Simulation summary

compound; space group; method; result; measured
LiLa2CuO2Se2; P-4m2; HSE06 hybrid DFT; "calculated direct gap Eg^dir 3.06 eV; calculated Eg (with SOC) 2.97 eV"; -
BaTeO3; Pnma; HSE06 hybrid DFT; "calculated direct gap Eg^dir 4.78 eV; calculated Eg (with SOC) 4.72 eV; calculated direct band gap with SOC 4.76 eV"; BaTeO3 (P21/m): smallest direct gap = 3.8 eV (powder, diffuse reflectance), band gap = 3.7 eV (powder, diffuse reflectance)
C24H36CoN2O8; P1; HSE06 hybrid DFT; calculated direct gap Eg^dir 4.89 eV; -
Li4PbPdO6; C2; HSE06 hybrid DFT; "calculated direct gap Eg^dir 3.71 eV; calculated Eg (with SOC) 3.53 eV; calculated direct band gap with SOC 3.71 eV"; -
Ra2Cr2OSe2F2; I4/mmm; HSE06 hybrid DFT; calculated direct gap Eg^dir 1.52 eV; -
Ce2I3Cl3; P-6; HSE06 hybrid DFT; calculated direct gap Eg^dir 3.67 eV; -
SrCu(TeO3)2; C2/c; r²SCAN+U; calculated direct gap Eg^dir 2.32 eV; -
CaB2C6; Fmm2; HSE06 hybrid DFT; "calculated direct gap Eg^dir 1.02 eV; calculated Eg (with SOC) 1.02 eV"; -
Na4CoGa3O8; R-3m; HSE06 hybrid DFT; "calculated direct gap Eg^dir 4.46 eV; calculated Eg (with SOC) 4.24 eV"; -
YP5O14; Pnma; HSE06 hybrid DFT; "calculated direct gap Eg^dir 7.69 eV; calculated Eg (with SOC) 7.69 eV"; -
MgVSi2O6; C2/c; HSE06 hybrid DFT; calculated direct gap Eg^dir 3.10 eV; -
ZnGa3ON3; P1; GW (G0W0@r²SCAN); "calculated direct gap Eg^dir 2.92 eV; QP weight at the VBM 0.78; renormalisation factor Z at the conduction-band minimum 0.82; calculated Eg (with SOC) 2.92 eV; calculated direct band gap with SOC 2.92 eV"; -